Computed values

cubic BiPtSe (space group P2_13)
functional: DFT (r2SCAN)
photon-energy span of the hyperbolic band: 0.00 eV
CIELAB chroma: 2
lightness in CIE L*a*b* colour space: 76
CIELAB a*: -1
b* (yellowness/blueness): 2
minimum plasma energy over polarizations: 3.42 eV

tetragonal Hg2Cl (space group I4/mmm)
functional: r2SCAN+D3
magnetic moment: 0.00 μB/atom

defect chalcopyrite CdAl2S4 (space group I-4)
functional: DFT (r2SCAN)
hydrostatic charge constant (dh): 0.0 pC/N
largest shear piezoelectric strain constant: 10.1 pC/N
maximum thickness-shear electromechanical coupling coefficient k²: 3.3 %

MoTe2 doped to 10^20.7 cm⁻³ with niobium, grown at 425 °C in 10^0 bar of hydrogen with the anion chemical potential a fraction 0.3 of the way from the anion-poor to the anion-rich limit, and subsequently annealed at 425 °C
functional: HSE06 defect energies in mass action
remark: a lower limit
log10 of the solubility limit in cm⁻³: 21.50

trigonal RbAgMnF7 (space group P-31c)
functional: r2SCAN+U
calculated smallest valence-to-conduction band separation at the same k-point: 0.68 eV

triclinic ScZr2Br2Cl5 (space group P1)
functional: r2SCAN+rVV10
magnetic moment: 0.00 μB/atom

orthorhombic strontium zincate (SrZnO2) (space group Pnma)
functional: DFT (r2SCAN)
mass per unit volume: 5.59 g/cm^3
signed distance to the hull of all other phases (positive above): -16 meV per atom
atomisation energy per atom: 4.56 eV/atom

rhombohedral LiYSe2 (space group R-3m)
functional: PET-OMAD-S (machine-learned potential)
arithmetic mean of the Voigt and Reuss shear moduli: 27.24 GPa
isotropic Young's modulus in the Voigt–Reuss–Hill (VRH) scheme: 67.40 GPa
second-order elastic constant C11: 92.21 GPa
second-order elastic constant C12: 23.56 GPa
second-order elastic constant C13: 21.60 GPa
second-order elastic constant C33: 70.07 GPa

Cs2Co2O5 (space group R-3m), j: 1.25, double counting: fixed, kelvin: 600
functional: PBEsol+DMFT at 600 K with J = 1.25 eV and a fixed double counting
magnetic-ion share of the DMFT DOS at the gap edge where that share is smaller (0 if gapless or if a wide band sets the gap): 0.0 %

SnSi3O8 (space group C2)
functional: DFT (PBEsol)
εs: 4.8

Ta (space group Im-3m)
functional: DFT (PBEsol)
near-Fermi-level density of states (DOS, window half-width ≈ 0.2 eV): 1.306 states/eV per atom
average Fermi velocity: 6.127 10⁵ m/s
arithmetic mean of the Voigt and Reuss shear moduli: 70.36 GPa
isotropic Young's modulus in the Voigt–Reuss–Hill (VRH) scheme: 189.8 GPa
second-order elastic constant C11: 291.1 GPa
second-order elastic constant C12: 168.5 GPa
observed: shear modulus = 69.2 GPa (bcc), Young's modulus = 185 GPa (bcc, 293 K), C11 = 261 GPa (cubic, single crystal, 298 K, adiabatic), C12 = 157.4 GPa (single crystal, 300 K)

rhombohedral CsHg2I5 (space group R3)
functional: r2SCAN+rVV10
mass per unit volume: 5.60 g/cm^3
atomisation energy per atom: 1.90 eV/atom

TiOBr (space group Pmmn), Te substituting for Br, 25% Te
functional: rev-vdW-DF2
near-Fermi-level density of states (DOS, window half-width ≈ 0.4 eV): 0.649 states/eV per atom

hexagonal Tl3VCl5 (space group P6_3/mcm)
functional: r2SCAN+rVV10
magnetic moment: 0.00 μB/atom

hexagonal Mg2HfAl5B4 (space group P-6m2)
functional: DFT (PBEsol)
magnetic moment: 0.00 μB/atom

A15 Ta3Sb
functional: PET-MAD-S 1.6 (machine-learned potential)
lowest ω_opt(Γ) (< 0 if imaginary): 75.08 cm^-1

tetragonal Ti3NiN (space group I4/mcm)
functional: r2SCAN+rVV10, from the Fermi surface
direction-averaged plasma frequency: 2.52 eV

Li2GeTe2 (space group P-3m1)
functional: r2SCAN+rVV10
average volume per atom: 24.3 Å3/atom

orthorhombic SrBiF6 (space group C222)
functional: DFT (r2SCAN)
magnetic moment: 0.00 μB/atom

cubic HfNi5 (space group F-43m)
functional: DFT (r2SCAN)
average volume per atom: 12.0 Å3/atom

hexagonal HfNb3B8 (space group P6/mmm)
functional: RPBE
remark: doubtful: it includes the strain energy of another functional's geometry
formation energy from the elements: -0.81 eV/atom

RbAuF2 (space group R-3m)
functional: DFT (r2SCAN)
calculated E_gap: 3.57 eV

IrSn (space group P63/mmc), on the lattice of AuSn
functional: DFT (PBEsol)
near-Fermi-level density of states (DOS, window half-width ≈ 0.2 eV): 0.886 states/eV per atom
average Fermi velocity: 3.837 10⁵ m/s
maximum site-projected spin moment: 0.030 μB
direction-averaged Drude plasma frequency: 4.841 eV
in-plane Drude plasma frequency: 5.321 eV
free-carrier plasma energy in the c direction: 3.697 eV

tetragonal ordered In0.75Ga0.25P (space group P-4m2)
functional: PET-OMAD-S (machine-learned potential)
average volume per atom: 24.0 Å3/atom

hexagonal LiBaBi (space group P-6m2)
functional: r2SCAN+rVV10, averaged at 300 K
mean hole effective mass mh*: 0.23 mₑ

monoclinic sodium hexachlorozirconate(IV)
functional: r2SCAN+rVV10
min. optical phonon freq.: 35 cm^-1
maximum phonon frequency ω_max at Γ (with NAC): 355 cm^-1
frequency ω for in-phase motion of sodium and its periodic copies: 139 cm^-1

trigonal Hf2CO (space group P-3m1)
functional: DFT (r2SCAN)
remark: without LO-TO splitting
top zone-centre optical mode: 633 cm^-1

monoclinic Na3CdTcO6 (space group C2)
functional: DFT (r2SCAN)
calculated E_gap: 1.26 eV

orthorhombic lithium gallium diselenide (LiGaSe2) (space group Pna2_1)
functional: DFT (PBE)
calculated smallest valence-to-conduction band separation at the same k-point: 2.07 eV
observed: band gap = 3.3 eV (powder, diffuse reflectance)

hawleyite (cadmium monosulfide), +4.5% biaxial (001) strain at constant perpendicular cell length
functional: HSE06@PBE
calculated E_gap: 1.72 eV
observed: unstrained CdS (F-43m): band gap = 2.5 eV

3R-moly disulfide (space group R3m), isolated sheet, 1L nanosheet
functional: CHGNet 0.3.0+D3(BJ) (machine-learned potential)
energy of cleavage: 0.46 J/m²

monoclinic ordered Mg0.5Zn0.5P2 (space group Pc)
functional: r2SCANh
magnetic moment: 0.00 μB/atom